DFT results

formula & symmetry & system & experiment & functional & remark & result \\
\hline
BiSb3Te6 & R3m & - & BiSb3Te6 (alloy, R-3m): band gap 0.17 eV (FTIR absorption edge) & HSE06 & - & computed minimum vertical gap between the valence and conduction bands 0.59 eV \\
AgLaSb$_{2}$ & P4/nmm & - & - & PBEsol & doubtful: the k-mesh, or the interpolation on it, may be too coarse & density of states N(E) averaged over approximately E$_{F}$ ± 0.2 eV 0.265 states/eV per atom \\
hexagonal AsGd2RbS2 & P63/mmc & - & - & PBE & - & largest atom-resolved magnetic moment 6.89 Bohr magnetons; μ$_{0M}$ 0.00 T; magnetic energy difference ΔE = E$_{other}$ − E$_{FM}$ (lowest-energy other order) -4.2 meV per magnetic atom \\
ordered In$_{0.8}$Al$_{0.2}$As & R3m & - & - & PET-OMAD-S+D3(BJ) (machine-learned potential) & without LO-TO splitting & highest optical phonon frequency at Γ 358 cm-1 \\
RbGeCl3 & P21/m & - & optical gap 3.9 eV (powder, UV-visible absorption edge) & HSE06 & - & computed minimum vertical gap between the valence and conduction bands 4.62 eV \\
Ga$_{2}$Te$_{11}$N$_{2}$H$_{4}$ & P1 & - & - & HSE06+D3 & - & average volume per atom 23.9 Å³ per atom \\
TlHgSbTe3 & Cc & - & - & r²SCAN+rVV10 & - & ρ 7.73 g cm⁻³; crystal binding energy relative to isolated atoms 2.43 eV/atom \\
AlVC2 & P3m1 & - & - & PBEsol & - & average volume per atom 10.4 Å³ per atom \\
ThGa2 & I41/amd & - & volume 22.10 Å³/atom (diffraction) & r²SCAN+rVV10 & - & average volume per atom 21.9 Å³ per atom \\
CoNi$_{3}$Fe$_{3}$Mn & Amm2 & 1/1 SL & - & MEAM (force field) & - & average volume per atom 11.6 Å³ per atom \\
CdCuO$_{2}$ & C2 & - & - & r²SCAN & - & ρ 7.26 g cm⁻³; formation energy ΔE$_{cp}$ relative to the most competing phases 96 meV atom⁻¹; crystal binding energy relative to isolated atoms 3.58 eV/atom \\
BaB$_{2}$Se$_{4}$ & Cccm & - & - & r²SCAN+rVV10 & - & average volume per atom 24.3 Å³ per atom \\
CrRb$_{2}$F$_{4}$ & I4/mmm & - & - & r²SCAN+U & - & enthalpy of formation -2.86 eV/atom \\
Ti$_{7}$O$_{9}$ & C2/m & - & - & r²SCAN & - & total magnetic moment per atom 0.00 μ_B/atom \\
TiRuRhGe & F-43m & - & - & r²SCAN & - & computed VBM–CBM gap 0.00 eV \\
HfUTe$_{3}$ & Cmcm & - & - & PBE & - & ρ 9.03 g cm⁻³; formation energy ΔE$_{cp}$ relative to the most competing phases 95 meV atom⁻¹; crystal binding energy relative to isolated atoms 4.60 eV/atom; total density of states (TDOS) at E$_{F}$ 1.21 per eV per atom \\
zinc silicon nitride & R3m & - & - & PBE & - & lattice parameter a 3.086 Å; c 15.69 Å; ρ 4.678 g cm⁻³; ⟨d$_{NN}$⟩ 1.790 Å; shortest interatomic distance 1.658 Å \\
AgGaSiSe4 & I-4 & - & AgGaSiSe4 (orthorhombic): band gap 2.33 eV (300 K) & HSE06 & - & computed VBM–CBM gap 2.64 eV \\
LaNaGeS$_{4}$ & P2$_{1}$/m & - & - & r²SCAN & - & ρ 3.50 g cm⁻³; crystal binding energy relative to isolated atoms 4.37 eV/atom \\
Cd$_{6}$Cs$_{2}$As$_{5}$ & R$\bar{3}$m & - & - & r²SCAN & - & total magnetic moment per atom 0.00 μ_B/atom \\
vuagnatite (CaAlSiO$_{5}$H) & - & - & - & HSE06 & - & computed minimum vertical gap between the valence and conduction bands 7.38 eV \\
HoPS4 & I41/acd & - & - & r²SCAN+rVV10 & - & enthalpy of formation -1.23 eV/atom \\
ZnKCs$_{3}$Se$_{3}$ & P31c & - & - & PET-MAD, harmonic (on a structure that the potential relaxed and DFT didn't) & - & wavenumber of the lowest-lying q = 0 optical phonon computed with an ML potential (negative for an unstable mode) 9 cm-1; ML-potential frequency of the top Gamma-point phonon excluding the LO shift 233 cm-1; lowest phonon frequency at cell-doubling wavevectors from a machine-learning potential (negative if imaginary) 17 cm-1; MLIP minimum phonon frequency ω$_{min}$ (negative if imaginary, otherwise 0) 0 cm-1; MLIP maximum phonon frequency 243 cm-1; ⟨ω$_{ph}$⟩ (ML potential) 90 cm-1 \\
BiOI & R-3m & no spin & BiOI (phase not stated): density 7.922 g/cm³ (tetragonal crystals) & r²SCAN+rVV10 & - & ρ 7.67 g cm⁻³; crystal binding energy relative to isolated atoms 3.25 eV/atom \\